β-NbNO / DFT (PBEsol) / softest optical mode frequency at q = 0 (negative if unstable) 155.9 1/cm / orientation-averaged linear thermal expansion coefficient αL(300 K) 4.713 ppm/K / Grüneisen parameter at room temperature 1.345 / Cp (300 K) 53.43 J/(mol K) / entropy at 298.15 K 43.95 J/(mol K)
MoMn₂Si (Fm-3m, No. 225) / r2SCAN meta-GGA / softest optical mode frequency at q = 0 (negative if unstable) 217.9 1/cm / orientation-averaged linear thermal expansion coefficient αL(300 K) 6.493 ppm/K / Grüneisen parameter at room temperature 1.807 / Cp (300 K) 88.60 J/(mol K) / entropy at 298.15 K 87.76 J/(mol K)
alpha-cadmium sulphate (CdSO4), at 8 GPa / PET-OMAD-S (machine-learned potential) / softest optical mode frequency at q = 0 (negative if unstable) 57.84 1/cm / orientation-averaged linear thermal expansion coefficient αL(300 K) 7.863 ppm/K / Grüneisen parameter at room temperature 1.078 / Cp (300 K) 100.68 J/(mol K) / entropy at 298.15 K 119.34 J/(mol K); vs experiment: CdSO4 (orthorhombic, Pmn21) at ambient pressure: heat capacity = 99.6 J/(mol K), standard entropy = 123 J/(mol K) (298 K)
ordered AlP₀.₆Sb₀.₄ (I-4m2, No. 119) / PET-OMAD-S (machine-learned potential) / softest optical mode frequency at q = 0 (negative if unstable) 56.20 1/cm / orientation-averaged linear thermal expansion coefficient αL(300 K) 2.405 ppm/K / Grüneisen parameter at room temperature 0.324 / Cp (300 K) 43.42 J/(mol K) / entropy at 298.15 K 54.70 J/(mol K)
MgHf₂Sn (P4/mmm, No. 123) / PET-OMAD-S (machine-learned potential) / softest optical mode frequency at q = 0 (negative if unstable) 125.5 1/cm / orientation-averaged linear thermal expansion coefficient αL(300 K) 13.82 ppm/K / Grüneisen parameter at room temperature 1.890 / Cp (300 K) 97.56 J/(mol K) / entropy at 298.15 K 153.60 J/(mol K)
ordered Ge₀.₂₅Sn₀.₇₅O₂ (C2/m, No. 12) / r2SCAN meta-GGA / softest optical mode frequency at q = 0 (negative if unstable) 125.7 1/cm / orientation-averaged linear thermal expansion coefficient αL(300 K) 3.962 ppm/K / Grüneisen parameter at room temperature 0.948 / Cp (300 K) 54.48 J/(mol K) / entropy at 298.15 K 49.08 J/(mol K)
GaSiCN (P3m1, No. 156) / r2SCAN meta-GGA / softest optical mode frequency at q = 0 (negative if unstable) 200.0 1/cm / orientation-averaged linear thermal expansion coefficient αL(300 K) 2.998 ppm/K / α⊥c(300 K) 3.045 ppm/K / αc at room temperature 2.904 ppm/K / Grüneisen parameter at room temperature 0.809 / Cp (300 K) 61.48 J/(mol K)
CrAl5 (P6322) / PET-OMAD-S (machine-learned potential) / softest optical mode frequency at q = 0 (negative if unstable) 146.0 1/cm / orientation-averaged linear thermal expansion coefficient αL(300 K) 12.22 ppm/K / α⊥c(300 K) 9.664 ppm/K / αc at room temperature 17.32 ppm/K / Grüneisen parameter at room temperature 1.486 / Cp (300 K) 133.86 J/(mol K)
SnTiO₃ (P2₁/m, No. 11) / r2SCAN meta-GGA / softest optical mode frequency at q = 0 (negative if unstable) 49.85 1/cm / orientation-averaged linear thermal expansion coefficient αL(300 K) 6.306 ppm/K / Grüneisen parameter at room temperature 0.338 / Cp (300 K) 98.05 J/(mol K) / entropy at 298.15 K 113.75 J/(mol K)
barium sulfite (BaSO3) (P2₁/m, No. 11) / PET-OMAD-S (machine-learned potential) / softest optical mode frequency at q = 0 (negative if unstable) 71.20 1/cm / orientation-averaged linear thermal expansion coefficient αL(300 K) 20.43 ppm/K / Grüneisen parameter at room temperature 1.514 / Cp (300 K) 96.80 J/(mol K) / entropy at 298.15 K 124.50 J/(mol K)
HfWSi (Pnma, No. 62) / DFT (PBEsol) / softest optical mode frequency at q = 0 (negative if unstable) 98.22 1/cm / orientation-averaged linear thermal expansion coefficient αL(300 K) 5.864 ppm/K / Grüneisen parameter at room temperature 1.615 / Cp (300 K) 68.52 J/(mol K) / entropy at 298.15 K 87.60 J/(mol K)
gamma-MgH2 (Pbcn), started as Pbcn / r2SCAN meta-GGA / softest optical mode frequency at q = 0 (negative if unstable) 191.2 1/cm / Cp (300 K) 33.90 J/(mol K) / entropy at 298.15 K 29.310 J/(mol K); vs experiment: MgH2 (P42/mnm): heat capacity = 35.4 J/(mol K) (single crystal, 298 K), standard entropy = 31.1 J/(mol K) (single crystal, 298 K)
Ca₃AlO (Pm-3m, No. 221) / PET-OMAD-S (machine-learned potential) / softest optical mode frequency at q = 0 (negative if unstable) 147.8 1/cm / orientation-averaged linear thermal expansion coefficient αL(300 K) 16.05 ppm/K / Grüneisen parameter at room temperature 1.457 / Cp (300 K) 117.20 J/(mol K) / entropy at 298.15 K 144.60 J/(mol K)
ScZr2Al (P4/mmm) / DFT (PBEsol) / softest optical mode frequency at q = 0 (negative if unstable) 113.9 1/cm / orientation-averaged linear thermal expansion coefficient αL(300 K) 8.793 ppm/K / Grüneisen parameter at room temperature 1.212 / Cp (300 K) 97.84 J/(mol K) / entropy at 298.15 K 133.68 J/(mol K)
ordered Sc₀.₈In₀.₂N (I4/m, No. 87) / PET-OMAD-S (machine-learned potential) / softest optical mode frequency at q = 0 (negative if unstable) 167.6 1/cm / orientation-averaged linear thermal expansion coefficient αL(300 K) 8.627 ppm/K / α⊥c(300 K) 8.611 ppm/K / αc at room temperature 8.660 ppm/K / Grüneisen parameter at room temperature 1.807 / Cp (300 K) 39.36 J/(mol K)
RhAl3 (Pm-3m) / DFT (PBEsol) / softest optical mode frequency at q = 0 (negative if unstable) 141.8 1/cm / orientation-averaged linear thermal expansion coefficient αL(300 K) 14.48 ppm/K / Grüneisen parameter at room temperature 2.439 / Cp (300 K) 92.88 J/(mol K) / entropy at 298.15 K 107.80 J/(mol K)
NbNi2Si2 (I4/mmm) / PET-OMAD-S (machine-learned potential) / softest optical mode frequency at q = 0 (negative if unstable) 157.6 1/cm / orientation-averaged linear thermal expansion coefficient αL(300 K) 8.708 ppm/K / Grüneisen parameter at room temperature 1.741 / Cp (300 K) 109.65 J/(mol K) / entropy at 298.15 K 126.50 J/(mol K)
Ba2CaWO6 (I4/m) / DFT (PBEsol) / softest optical mode frequency at q = 0 (negative if unstable) 40.68 1/cm / orientation-averaged linear thermal expansion coefficient αL(300 K) 10.47 ppm/K / α⊥c(300 K) 16.92 ppm/K / Grüneisen parameter at room temperature 1.662 / Cp (300 K) 207.7 J/(mol K) / entropy at 298.15 K 255.8 J/(mol K)
CsSbO₂ (C2/c, No. 15) / DFT (PBEsol) / softest optical mode frequency at q = 0 (negative if unstable) 38.38 1/cm / orientation-averaged linear thermal expansion coefficient αL(300 K) 31.88 ppm/K / Grüneisen parameter at room temperature 1.187 / Cp (300 K) 88.48 J/(mol K) / entropy at 298.15 K 134.92 J/(mol K)
In₂AlSb₃ (I-4m2, No. 119) / PET-OMAD-S (machine-learned potential) / softest optical mode frequency at q = 0 (negative if unstable) 45.35 1/cm / orientation-averaged linear thermal expansion coefficient αL(300 K) 5.920 ppm/K / Grüneisen parameter at room temperature 0.663 / Cp (300 K) 143.04 J/(mol K) / entropy at 298.15 K 243.18 J/(mol K)
orthorhombic strontium hydride (SrH2) / DFT (PBEsol) / softest optical mode frequency at q = 0 (negative if unstable) 80.56 1/cm / orientation-averaged linear thermal expansion coefficient αL(300 K) 14.65 ppm/K / Grüneisen parameter at room temperature 1.098 / Cp (300 K) 42.39 J/(mol K) / entropy at 298.15 K 47.40 J/(mol K); vs experiment: heat capacity = 9.61 cal/(mol K) (298.15 K), standard entropy = 11.9 cal/(mol K) (298.15 K)
Ga₂AlP₂Sb (Cm, No. 8) / DFT (PBEsol) / softest optical mode frequency at q = 0 (negative if unstable) 69.13 1/cm / orientation-averaged linear thermal expansion coefficient αL(300 K) 4.304 ppm/K / Grüneisen parameter at room temperature 0.574 / Cp (300 K) 133.56 J/(mol K) / entropy at 298.15 K 175.20 J/(mol K)
tin arsenide (SnAs) (P6₃/mmc, No. 194) / PET-OMAD-S (machine-learned potential) / softest optical mode frequency at q = 0 (negative if unstable) 72.15 1/cm / orientation-averaged linear thermal expansion coefficient αL(300 K) 15.05 ppm/K / α⊥c(300 K) 12.60 ppm/K / αc at room temperature 19.94 ppm/K / Grüneisen parameter at room temperature 1.731 / Cp (300 K) 49.82 J/(mol K)
cubic nickel diphosphide (NiP2) (Pa-3, No. 205) / DFT (PBEsol) / softest optical mode frequency at q = 0 (negative if unstable) 160.3 1/cm / orientation-averaged linear thermal expansion coefficient αL(300 K) 6.900 ppm/K / Grüneisen parameter at room temperature 1.312 / Cp (300 K) 62.55 J/(mol K) / entropy at 298.15 K 57.18 J/(mol K); vs experiment: heat capacity = 66.96 J/(mol K) (cubic pyrite type, ceramic, 303.64 K, calorimetry with 4He cooling); NiP2 (C2/c): standard entropy = 73.3 J/(mol K) (298 K)
ScPb2NbO6 (Amm2) / r2SCAN meta-GGA / softest optical mode frequency at q = 0 (negative if unstable) 47.06 1/cm / orientation-averaged linear thermal expansion coefficient αL(300 K) 3.162 ppm/K / Grüneisen parameter at room temperature 0.407 / Cp (300 K) 203.8 J/(mol K) / entropy at 298.15 K 255.5 J/(mol K)
In5As4Sb (I-4m2) / PET-OMAD-S (machine-learned potential) / softest optical mode frequency at q = 0 (negative if unstable) 37.31 1/cm / orientation-averaged linear thermal expansion coefficient αL(300 K) 5.213 ppm/K / Grüneisen parameter at room temperature 0.574 / Cp (300 K) 239.6 J/(mol K) / entropy at 298.15 K 412.7 J/(mol K)
Be₅Hf (P6/mmm, No. 191) / r2SCAN meta-GGA / softest optical mode frequency at q = 0 (negative if unstable) 251.6 1/cm / orientation-averaged linear thermal expansion coefficient αL(300 K) 8.250 ppm/K / Grüneisen parameter at room temperature 1.209 / Cp (300 K) 102.00 J/(mol K) / entropy at 298.15 K 82.56 J/(mol K)
Ba₂AgAs (R-3m, No. 166) / DFT (PBEsol) / softest optical mode frequency at q = 0 (negative if unstable) 57.50 1/cm / orientation-averaged linear thermal expansion coefficient αL(300 K) 14.54 ppm/K / Grüneisen parameter at room temperature 0.907 / Cp (300 K) 99.56 J/(mol K) / entropy at 298.15 K 209.00 J/(mol K)
t-hafnia (HfO2), at 5 GPa / DFT (PBEsol) / softest optical mode frequency at q = 0 (negative if unstable) 110.0 1/cm / orientation-averaged linear thermal expansion coefficient αL(300 K) 8.578 ppm/K / α⊥c(300 K) 7.509 ppm/K / αc at room temperature 10.71 ppm/K / Grüneisen parameter at room temperature 2.002 / Cp (300 K) 56.85 J/(mol K); vs experiment: HfO2 (P21/c) at ambient pressure: linear thermal expansion coefficient = 5.27 10⁻⁶/K (295 K, compiled room-temperature measurements); HfO2 (phase not stated) at ambient pressure: linear thermal expansion coefficient = 6.8 10⁻⁶/K, linear thermal expansion coefficient = 6.5 10⁻⁶/K, heat capacity = 60.25 J/(mol K) (298.15 K)
NiAl₅ (C2/m, No. 12) / DFT (PBEsol) / softest optical mode frequency at q = 0 (negative if unstable) 114.0 1/cm / orientation-averaged linear thermal expansion coefficient αL(300 K) 18.39 ppm/K / Grüneisen parameter at room temperature 2.287 / Cp (300 K) 141.60 J/(mol K) / entropy at 298.15 K 166.14 J/(mol K)
silver thiogallate (AgGaS2) (Cc, No. 9) / PET-OMAD-S (machine-learned potential) / softest optical mode frequency at q = 0 (negative if unstable) 35.19 1/cm / orientation-averaged linear thermal expansion coefficient αL(300 K) 5.298 ppm/K / Grüneisen parameter at room temperature 0.602 / Cp (300 K) 91.28 J/(mol K) / entropy at 298.15 K 136.72 J/(mol K); vs experiment: AgGaS2 (I-42d): heat capacity = 97.6 J/(mol K) (292 K), standard entropy = 145.1 J/(mol K) (298 K, EMF); AgGaS2 (chalcopyrite, I-42d): linear thermal expansion coefficient = 3.33 10⁻⁶/K (301 K, average over axes, X-ray powder diffraction)
GeSi3O8 (P2/m) / r2SCAN meta-GGA / softest optical mode frequency at q = 0 (negative if unstable) 212.8 1/cm / orientation-averaged linear thermal expansion coefficient αL(300 K) 4.165 ppm/K / Grüneisen parameter at room temperature 1.228 / Cp (300 K) 175.2 J/(mol K) / entropy at 298.15 K 114.11 J/(mol K)